Cd(OH)Cl (space group #186)
functional: r2SCAN+D4
computed E_g: 3.14 eV

monoclinic Sr₂CdWO₆
functional: HSE
computed E_g: 4.69 eV

NiAs-type PtSn
functional: GGA-PBEsol
computed E_g: 0.00 eV
expt.: band gap = 0 eV (B8_1, a metal, no gap)

cubic BaSnO₃
functional: an optimally tuned hybrid with spin-orbit coupling
computed E_g: 3.23 eV
expt.: band gap = 2.99 eV (cubic perovskite, single crystal, 297 K, indirect, optical transmission)

hexagonal diamond Si, uniaxial strain ∥ [112̄0]: +1.6%
functional: GGA-PBEsol
remark: doubtful: the gap is so narrow that the bands may be crossed or inverted
computed E_g: 0.05 eV
expt.: unstrained Si (4-layer polytype, P63/mmc): band gap = 1.2 eV (optical transmission)

wurtzite ZnO, +0.5% isotropic strain within the (0001) plane
functional: HSE06@PBE
computed E_g: 2.58 eV
expt.: unstrained ZnO (adamantine, P63mc): band gap = 3.3 eV (300 K)

rock-salt YS (space group Fm-3m), +2% uniaxial strain along [110], other dimensions held
functional: r²SCAN
computed E_g: 0.00 eV
expt.: unstrained YS (Fm-3m): band gap = 0 eV (a metal, no gap)

RuPd₂NiGe₂ (space group #115), +1% isotropic strain within the (001) plane
functional: GGA-PBE
computed E_g: 0.00 eV

fluorite-type CuAl₂
functional: r²SCAN
computed E_g: 0.00 eV
expt.: CuAl2 (CuAl2 type, I4/mcm): band gap = 0 eV (a metal, no gap)

K2Ni3Se4 (space group Fmmm)
functional: HSE
computed E_g: 1.61 eV

In2TiBr6 (space group R-3)
functional: HSE
computed E_g: 1.64 eV

Sr2HfZrO6 (space group P4/mmm)
functional: HSE
computed E_g: 4.96 eV